formula & space group & case & method & remark & result \\
\hline
double perovskite Ba$_{2}$ILiO$_{6}$ & - & - & hybrid DFT (HSE06) & - & theoretical smallest direct band-gap energy E$_{g}$,dir 4.21 eV; theoretical E$_{gap}$ with SO coupling 4.21 eV; theoretical minimum direct band gap with spin-orbit coupling 4.21 eV \\
cubic CdS (100)/tetragonal AlGaAs$_{2}$ (001) [zincblende (100)] stack, coincidence cell 4 & - & - & r2SCAN+rVV10 & - & shortest cross-interface distance d$_{min}$ 2.35 angstrom \\
trigonal BiO$_{6}$PdSb & P$\bar{3}$1c & - & DFT (r2SCAN) & - & bulk elastic modulus 151 GPa \\
triclinic Cl$_{6}$Mg & P$\bar{1}$ & - & a hybrid's calculation of manganese's light (HSE06 ΔSCF on r2SCAN+U's structure, scaled to measurement) & - & Mn²⁺ emission energy 1.528 eV \\
Zr3NiIrAuAl3 & P-6 & - & DFT (r2SCAN) & - & imaginary part of the interband dielectric function at 0.5 eV 21; imaginary part of the interband dielectric function at 0.75 eV 31; imaginary part of the interband dielectric function at 1 eV 38; imaginary part of the interband dielectric function at 1.25 eV 36; imaginary part of the interband dielectric function at 1.5 eV 31; imaginary part of the interband dielectric function at 2 eV 24 \\
hexagonal cadmium telluride & - & - & r2SCAN and r2SCAN+rVV10 & signs depend on the cell's orientation & electro-optical coefficient r33 -6.10 pm/V; electro-optical coefficient r13 2.82 pm/V; electro-optical coefficient r51 2.63 pm/V \\
junction between In$_{0.5625}$Ga$_{0.4375}$As$_{0.0625}$P$_{0.9375}$ and In$_{x}$Ga$_{1-x}$As (x = 0.625) on InP(001) & - & - & HSE06 with spin–orbit coupling & - & CBO (In$_{0.625}$Ga$_{0.375}$As relative to In$_{0.5625}$Ga$_{0.4375}$As$_{0.0625}$P$_{0.9375}$) -0.503 eV; VBO (In$_{0.5625}$Ga$_{0.4375}$As$_{0.0625}$P$_{0.9375}$ relative to In$_{0.625}$Ga$_{0.375}$As) -0.284 eV; theoretical bandgap of In$_{0.5625}$Ga$_{0.4375}$As$_{0.0625}$P$_{0.9375}$ 1.322 eV; theoretical bandgap of In$_{0.625}$Ga$_{0.375}$As 0.536 eV \\
η-manganese(II) nitride & - & - & DFT (r2SCAN) & - & α$_{V}$/3 at 300 K 10.0 ppm/K; mean coefficient of linear thermal expansion from 300 to 1000 K 11.4 ppm/K; mean linear CTE at 300 K (full QHA) 10.5 ppm/K; electronic part of the thermal expansion -0.2 ppm/K; mean Gruneisen coefficient γ(300 K) 1.23; thermal pressure slope α$_{V}$·K$_{T}$ at 300 K 3.9 MPa/K \\
rhombohedral Sb$_{2}$TeSe$_{2}$ (0001)/tetragonal Ba$_{2}$SnO$_{4}$ (001) stack & - & - & r2SCAN+rVV10 & - & interface separation energy 0.34 J m⁻²; shortest film–substrate distance 3.13 angstrom \\
WTe2 & P-6m2 & electrons & HSE06 with spin–orbit coupling & - & Seebeck coefficient at 600 K and a carrier concentration of 1e+18 cm⁻³ -661 μV K⁻¹; Seebeck coefficient at 600 K and a carrier concentration of 1e+19 cm⁻³ -464 μV K⁻¹; Seebeck coefficient at 600 K and a carrier concentration of 1e+20 cm⁻³ -273 μV K⁻¹; Seebeck coefficient at 600 K and a carrier concentration of 1e+21 cm⁻³ -108 μV K⁻¹ \\
cubic RhRuTiTl & F$\bar{4}$3m & - & DFT (LDA) & - & C$_{44}$ 86.24 GPa; ν$_{VRH}$ 0.347; longitudinal acoustic velocity (polycrystalline average) 5.057 km s⁻¹; aggregate shear-wave velocity V$_{S}$ 2.450 km s⁻¹; Debye temperature from elastic constants 329.7 K \\
LaCuSeS & P21/c & - & DFT (r2SCAN) & - & m$_{e}$* (DOS) 0.56 m_0; effective density of states at the conduction band edge at 300 K 1.1e+19 per cm³; splitting between the lowest and second-lowest conduction bands 0.87 eV; valence-band hole effective mass 0.54 m_0; m*$_{DOS}$,h 0.68 m_0; valence-band effective DOS at 300 K 1.4e+19 per cm³ \\
monoclinic CoO$_{10}$P$_{2}$Ti$_{2}$ & P2$_{1}$/c & - & hybrid DFT (HSE06) & - & theoretical smallest direct band-gap energy E$_{g}$,dir 4.05 eV \\
monoclinic GdB$_{3}$O$_{6}$ (gadolinium metaborate) & C2/c & (11$\bar{1}$) slab, B (out of BO) termination above a half-occupied layer of O, B, O (out of BO) and O, from the bulk band edges & DFT (r2SCAN) & - & surface ionization potential 7.24 eV \\
cubic Co$_{2}$MnSi (111)/InSe (0001) [P6$_{3}$/mmc] stack & - & - & r2SCAN+rVV10 & this method failed a lab check: work of separation & interface separation energy 1.87 J m⁻² \\
monoclinic C$_{14}$H$_{20}$N$_{4}$S & P2$_{1}$ & - & r2SCAN+rVV10 & - & formation energy relative to the convex hull 169 meV/atom; atomization energy per atom 4.60 eV atom⁻¹; theoretical density 1.35 g/cc \\